Calculated properties

Formula	Space group	Theory	Result	experimental value
Li<sub>3</sub>P	Fm-3m	DFT-r2SCAN	density 1.65 g/cm³; energy above competing phases 38 meV/atom; cohesive energy 2.79 eV/atom	Li3P (hexagonal, P63/mmc): density 1.43 g/cm³
Zr<sub>3</sub>Nb<sub>2</sub>Ge<sub>3</sub>B	Cmc2<sub>1</sub>	DFT-r2SCAN	density 7.29 g/cm³; energy above competing phases 286 meV/atom; cohesive energy 5.90 eV/atom; states at Fermi level 0.46 per eV per atom	-
KCu<sub>3</sub>S<sub>2</sub>	R-3m	DFT-PBE	volume 25.9 Å³ per atom	KCu3S2 (C2/m): volume 18.23 Å³/atom (diffraction)
LiPF6	P21/c	r²SCAN+rVV10	lowest optical vibration at Γ 39 cm⁻¹; highest vibration at Γ, with the longitudinal shift 955 cm⁻¹	-